HfTi4Se10 [P-3m1] by r2SCAN+rVV10 -> calculated band gap 0.00 eV
hexagonal MgPdGa [P6̄2m], (101̄0) surface plane, 14.9-Å-thick slab by HSEsol -> calculated band gap 0.00 eV
trigonal GaAlBAs₃ [P3m1], under 2.5 GPa by HSE06 hybrid DFT -> calculated band gap 1.14 eV
trigonal Ga₂AlN₃ [P3m1], uniaxial [0001] strain of +3%, laterally clamped by rVV10 -> calculated band gap 1.73 eV; vs measured: Ga2AlN3 (alloy, P63mc): band gap 4.09 eV (film, photoluminescence peak)
triclinic C₈H₆N₄OS [P1̄] by r2SCAN+rVV10 -> calculated band gap 2.57 eV
orthorhombic Ca₂MgAsSb [Cmc2₁], under 6 GPa by HSE06 hybrid DFT -> calculated band gap 1.35 eV
orthorhombic calcium manganite (CaMnO₃) [Pnma] by HSE06 hybrid DFT -> calculated band gap 2.55 eV; vs measured: optical gap 1.55 eV (at room temperature, from the onset of optical conductivity)
monoclinic C₆H₈Cl₂N₂Ni [P2/c] by SOGGA -> calculated band gap 0.66 eV